{"formula": "Pt3CuAg2", "sg": "P-3m1", "case": "(10-11) surface, ending in half a plane of Pt over Ag, Pt and Cu", "xc": "r2SCAN", "mean of the two principal surface stresses (tension positive) [N/m]": 2.1}
{"formula": "Ca7Sn3O2", "sg": "Cmmm, no. 65", "xc": "r2SCAN", "Ca 3d partial density of states at the Fermi level per eV per Ca atom": 0.24, "Sn 5s partial density of states at the Fermi level per eV per Sn atom": 0.030, "Sn 5p partial density of states at the Fermi level per eV per Sn atom": 0.68, "O 2p partial density of states at the Fermi level per eV per O atom": 0.016}
{"formula": "LiAlW4Si7N16", "sg": "R3m, no. 160", "xc": "r2SCAN", "B_0 [GPa]": 122}
{"formula": "ScVF7", "sg": "Cmcm", "xc": "r2SCAN+U", "largest sphere-integrated spin magnetisation [Bohr magnetons]": 0.75}
{"formula": "HfTiMn2Ir2Al2", "sg": "P-4m2", "xc": "r2SCAN", "band-gap shift per unit pressure [meV/GPa]": -3.2, "computed hydrostatic deformation potential of the gap (dE_g/dlnV) [eV]": 0.52, "computed change in the smallest direct energy gap per unit volumetric strain [eV]": 0.80, "volume scaling exponent of the magnetic moment": 0.79, "B [GPa]": 163}
{"formula": "lithium metaborate (LiBO2)", "sg": "I-42d, no. 122", "case": "Li vacancy (V_Li), optimal growth conditions for forming the defect", "xc": "r2SCAN with HSE06 band edges", "E_f(q = +2, E_F = E_VBM) [eV]": 1.01, "E_f(q = 0, E_F = E_VBM) [eV]": 1.50, "E_f(q = -1, E_F = E_VBM) [eV]": 3.48}
{"formula": "EuSiN2", "sg": "I-42d, no. 122", "xc": "r2SCAN", "electron effective mass [m₀]": 1.20}
{"formula": "Cu7Ag", "sg": "C2/m", "xc": "r2SCAN", "resistivity–mean free path product along the worst axis [×10⁻¹⁶ Ω m²]": 8.19}
{"formula": "TlGaO3", "sg": "P6_3/mmc, no. 194", "xc": "r2SCAN+rVV10", "average volume per atom [Å3/atom]": 12.2}
{"formula": "Cs2CeCl8", "sg": "C2/m", "xc": "r2SCAN+rVV10", "computed minimum direct band gap [eV]": 1.77}
{"formula": "W3Pb", "sg": "Pm-3n, no. 223", "case": "using the W3Ge cell parameters", "xc": "LDA (VWN)", "computed energy band gap [eV]": 0.00}
{"formula": "BaSr2Pt2", "sg": "P4/mbm", "xc": "r2SCAN", "reflectivity (450 nm) [%]": 43, "reflectivity (550 nm) [%]": 47, "reflectivity (633 nm) [%]": 45, "reflectivity (650 nm) [%]": 48}
{"formula": "YPd2Ge2", "sg": "P4/nmm, no. 129", "xc": "PBEsol", "density of states within about 0.2 eV of the Fermi energy [states/eV per atom]": 0.506, "Hill shear modulus [GPa]": 29.58, "VRH Young's modulus [GPa]": 82.42, "C11 [GPa]": 160.9, "C12 [GPa]": 94.41, "C13 [GPa]": 124.4}
{"formula": "YSi on Si(001), with segregated Bi", "xc": "r2SCAN", "interfacial energy per unit area (γ_int) [J/m^2]": 1.02}
{"formula": "ordered Fe2TiSi0.5Ge0.5", "sg": "P4/nmm, no. 129", "case": "2/2 superlattice", "xc": "r2SCAN", "reciprocal of the direction-averaged inverse hole effective mass [m₀]": 0.441}
{"formula": "germanium(IV) sulfate (Ge(SO4)2)", "sg": "C2/c, no. 15", "xc": "HSE06", "computed energy band gap [eV]": 6.07}
{"formula": "In3PAs2", "sg": "P-3m1", "case": "neutral As interstitial, 24-atom cell, from the pure elements", "xc": "r2SCAN", "remark": "doubtful: it includes the strain energy of another functional's geometry", "defect formation energy [eV]": 1.78}
{"formula": "Y2Ag2In", "sg": "P4/mbm, no. 127", "xc": "r2SCAN", "Y 4d partial density of states at the Fermi level per eV per Y atom": 1.18, "Ag 4d partial density of states at the Fermi level per eV per Ag atom": 0.059, "In 5s partial density of states at the Fermi level per eV per In atom": 0.026, "In 5p partial density of states at the Fermi level per eV per In atom": 0.53}
{"formula": "Hg2Zn2OF6", "sg": "Fd-3m, no. 227", "case": "absolute temperature 300 K", "xc": "r2SCAN", "median phonon MFP for thermal transport [nm]": 15, "median speed of heat-carrying phonons [km s⁻¹]": 1.8, "median phonon lifetime (heat-carrying modes) [ps]": 8.6}
{"formula": "RbAm(NH2)3", "sg": "C2/c, no. 15", "xc": "r2SCAN", "Am-projected spin moment magnitude from a calculation with spin-orbit coupling [Bohr magnetons]": 5.99}
{"formula": "TlZnBO3", "sg": "P-1, no. 2", "xc": "HSE06", "computed minimum direct band gap [eV]": 4.06}
{"formula": "ordoñezite (zinc antimonate)", "xc": "AMSET (r2SCAN's bands fitted to HSE06's, with spin-orbit coupling)", "μ_e (AMSET, 300 K) [cm²/(V s)]": 227, "n-type PF_max at 300 K calculated with AMSET [μW/(cm K²)]": 3.6, "n-type Seebeck coefficient S (10¹⁹ cm⁻³, 300 K, AMSET) [μV K⁻¹]": -118, "maximum n-type thermoelectric figure of merit at 300 K for an assumed κ_L": 0.09, "AMSET-calculated n-type mobility at 300 K along the axis with the second-highest mobility [cm²/(V s)]": 210, "inverse electron lifetime due to polar phonons in the impurity-free crystal at 300 K [per ps]": 27.5, "observed": "electron mobility 34.7 cm²/(V s) (single crystal, 5.3e+17 carriers per cm³, 295 K, Hall mobility, Hall effect and resistivity in a PPMS)"}
{"formula": "Rb2OsBr2Cl4", "sg": "Fmmm", "xc": "r2SCAN+rVV10", "energy above the convex hull [meV per atom]": 3, "cohesive energy [eV atom⁻¹]": 3.42, "density [g/cc]": 4.37, "DFT+SOC formation energy [eV atom⁻¹]": -1.379}
{"formula": "Fe3CoMn2", "sg": "C2/m, no. 12", "case": "biaxial ε_∥ = +0.8%, (001) plane", "xc": "MEAM (force field)", "average volume per atom [Å3/atom]": 11.9}
{"formula": "Y2MgNi2", "sg": "Immm", "xc": "r2SCAN", "reflectance dip wavelength [nm]": 460, "reflectance at the dip [%]": 49}
{"formula": "LaBiS3", "sg": "P2_1/m, no. 11", "case": "absolute temperature 600 K", "xc": "r2SCAN+rVV10", "phonon thermal conductivity [W m⁻¹ K⁻¹]": 1.1, "isotopically pure lattice thermal conductivity [W m⁻¹ K⁻¹]": 1.1, "lattice thermal conductivity including grain-boundary scattering (100 nm grains) [W m⁻¹ K⁻¹]": 0.95, "lattice heat diffusivity [mm²/s]": 0.70, "isochoric heat capacity Cv [MJ/(m³ K)]": 1.57, "heat-capacity-weighted anharmonic phonon linewidth as a percentage of frequency": 7.8}
{"formula": "Li2UTe3", "sg": "C2/m, no. 12", "xc": "r2SCAN+rVV10", "U atomic magnetic moment μ(U) [Bohr magnetons]": 2.21}
{"formula": "HoCrTeO6", "sg": "P-31c, no. 163", "xc": "r2SCAN+U", "B_0 [GPa]": 168}
{"formula": "SrAg6Al4", "sg": "P-6m2", "xc": "r2SCAN", "resistivity–mean free path product along the worst axis [×10⁻¹⁶ Ω m²]": 15.6}
{"formula": "Sn occupying the Si site at the junction of C49 TiSi2(131) with Si(111)", "case": "1.3×10¹⁴ atoms/cm²", "xc": "HSE06", "remark": "a nearly equal site gives another shift; an idealized interface; the same calculation in r2SCAN failed its lab check", "interface segregation energy E_seg with respect to bulk Si [eV]": -0.36, "segregation energy from bulk C49-TiSi2 [eV]": -1.10, "ΔE_partition (Si → C49-TiSi2) [eV]": 0.74, "ΔSBH for electrons (doped − undoped) [eV]": -0.21}
{"formula": "InPSe3S", "sg": "P1, no. 1", "xc": "r2SCAN+rVV10", "G [GPa]": 13.2, "Young's modulus E [GPa]": 33.6, "transverse contraction ratio": 0.27, "density [g/cc]": 4.28, "B [GPa]": 24.0, "universal elastic anisotropy (A_U)": 2.2}
{"formula": "TlBiMnF6", "sg": "P-31c, no. 163", "xc": "r2SCAN+U", "Mn atomic magnetic moment μ(Mn) [Bohr magnetons]": 4.27}